Computed values

Task: estimate the HSE06 result for O12 Sr4 Ti3 Zr1 (100) (P4/mmm) (terminated by ZrTi₃O₈ over Sr₄O₄, from the bulk band edges).
Answer: surface ionization energy 7.10 eV

Task: estimate the r2SCAN+rVV10 result for the (11-20) surface of Cd5TeS4 (R3m) (ending in Cd5TeS4 over Cd5TeS4, from the bulk band edges).
Answer: surface ionization energy 5.02 eV

Task: estimate the HSE06 result for B1 Li1 O3 Sr1 (010) (P2₁/c) (terminated by O over Li, from the bulk band edges).
Answer: surface ionization energy 6.56 eV

Q: What does PBEsol give for ordered In₀.₂Al₀.₈Sb (100) (I4̄) (14.8 Å thick film)?
A: The surface ionization energy is 4.72 eV.

Q: What does r2SCAN+rVV10 give for Al4 Cd5 In6 S20 (100) (I4̄)?
A: The surface ionization energy is 6.33 eV.

Q: What does r2SCAN give for the (101) surface of BaCaO2 (Pnma) (ending in Ba over O and Ba, from the bulk band edges)?
A: The surface ionization energy is 2.57 eV.

Q: What does r2SCAN+D3(BJ)-ATM give for B1 Ga2 P3 (112̄0) (P3m1) (7.3 Å thick film)?
A: The surface ionization energy is 5.59 eV.

Q: What does vdW-DF-cx give for a (010)-oriented surface of nickel(II) tungstate (NiWO₄) (P2₁/c) (4.7 Å thick film)?
A: The surface ionization energy is 7.09 eV.

Q: What does r2SCAN+rVV10 give for Ca4 Ge1 Se5 (110) (I4) (terminated by CaSe over CaSe, CaSe and CaSe, from the bulk band edges)?
A: The surface ionization energy is 4.72 eV.

Q: What does r2SCAN give for Mn2 O7 Y2 (211) (Fd3̄m)?
A: The surface ionization energy is 5.09 eV.

Q: What does HSE06 give for ordered In₁.₅Al₀.₅O₃ (213̄4) (R3̄) (terminated by In₂O₃ over In₂Al₂O₆, from the bulk band edges)?
A: The surface ionization energy is 7.01 eV.

Q: What does r2SCAN give for alpha-zinc metaphosphate (110) (terminated by O over ZnO, from the bulk band edges)?
A: The surface ionization energy is 8.23 eV.

Q: What does HISS give for the (001) surface of ZrS2 (Fd-3m) (7.7 Å film)?
A: The surface ionization energy is 6.73 eV.
In the lab, ZrS2 (P-3m1) shows a surface ionisation energy of 6.9 eV (single crystal, (001) face, photoemission threshold).

Task: estimate the r2SCAN result for O8 P2 Sn1 Sr1 (311) (C2/c) (terminated by a half layer of O over a half layer of O and O, from the bulk band edges).
Answer: surface ionization energy 8.26 eV

Q: What does r2SCAN+D3(BJ) give for an atomically thin sheet of Hf1 S1 Se1 (180°-twisted bilayer, Se-on-S stacking) (remark: doubtful)?
A: The ionization energy is 6.01 eV.

Q: What does r2SCAN+rVV10 give for F7 Mg1 Ta1 (001) (Imma)?
A: The surface ionization energy is 10.01 eV.